Simulation summary

## BiSe2 in C2/m
HSE06 hybrid DFT results
calculated least direct gap: 1.30 eV

## stibnite (Sb2S3) in Pnma
HSE06 hybrid DFT results
calculated least direct gap: 1.71 eV
calculated band gap with spin-orbit coupling: 1.63 eV
observed: smallest direct gap 1.72 eV (single crystal, optical absorption), band gap 1.7 eV (antimonite)

## CsCuO2 in Cmcm
HSE06 hybrid DFT results
calculated least direct gap: 3.28 eV

## CsRbTe in #62
HSE06 hybrid DFT results
calculated least direct gap: 2.66 eV

## RbF<sub>3</sub> in #58
HSE06 hybrid DFT results
calculated least direct gap: 4.41 eV

## ordered Sn<sub>0.5</sub>Si<sub>0.5</sub>O<sub>2</sub> in #141
HSE06 hybrid DFT results
calculated least direct gap: 4.33 eV
density: 5.54 g/cm³
energy above competing phases: 176 meV/atom

## Cs3AgF6 in I4/mmm
HSE06 hybrid DFT results
calculated least direct gap: 2.20 eV

## CsTaN2 in I-42d
HSE06 hybrid DFT results
calculated least direct gap: 3.32 eV
observed: CsTaN2 (Fd-3m): band gap 2.2 eV (powder, diffuse reflectance)

## Be<sub>3</sub>Mn<sub>2</sub>O<sub>5</sub> in #36
r2SCAN+U+rVV10 results
calculated least direct gap: 2.97 eV

## LiAgTe<sub>2</sub>F<sub>10</sub> in #2
HSE06+D3 results
calculated least direct gap: 5.62 eV
density: 4.42 g/cm³

## Bi<sub>3</sub>O<sub>2</sub>S<sub>2</sub>Cl in #107
HSE06 hybrid DFT results
calculated least direct gap: 1.25 eV

## CsAuO<sub>2</sub> in #122
r2SCAN meta-GGA results
calculated least direct gap: 2.16 eV

## Ba<sub>2</sub>LuF<sub>7</sub> in #2
HSE06 hybrid DFT results
calculated least direct gap: 8.91 eV

## HgCl in I4/mmm
HSE06 hybrid DFT results
calculated least direct gap: 3.99 eV

## cubic perovskite caesium lead fluoride
HSE06 hybrid DFT results
calculated least direct gap: 3.92 eV
density: 5.71 g/cm³
energy above competing phases: 8 meV/atom
observed: density 6 g/cm³

## ordered Hg<sub>0.5</sub>Cd<sub>0.5</sub>O in #12
HSE06 hybrid DFT results
calculated least direct gap: 1.95 eV

## ordered Sr<sub>0.5</sub>Ca<sub>0.5</sub>S in #123
HSEsol results
calculated least direct gap: 3.26 eV
density: 3.22 g/cm³
energy above competing phases: 30 meV/atom

## Gd<sub>2</sub>WO<sub>6</sub> in #13
r2SCAN meta-GGA results
calculated least direct gap: 2.59 eV

## KFe<sub>3</sub>O<sub>4</sub> in #122
r2SCAN+U results
calculated least direct gap: 2.65 eV

## double perovskite Ba<sub>2</sub>MgTeO<sub>6</sub>
HSE06 hybrid DFT results
calculated least direct gap: 3.94 eV

## BaSrBiTaO<sub>6</sub> in #216
HSE06 hybrid DFT results
calculated least direct gap: 3.53 eV

## CsHgScSe<sub>3</sub> in #63
HSE06 hybrid DFT results
calculated least direct gap: 2.28 eV

## Na2BaTi2Si4O14 in Ima2
HSE06 hybrid DFT results
calculated least direct gap: 5.35 eV

## delafossite CuGaO2 in R-3m
HSE06 hybrid DFT results
calculated least direct gap: 3.88 eV
observed: CuGaO2 (Pna21): band gap 1.47 eV (powder, diffuse reflectance absorption edge)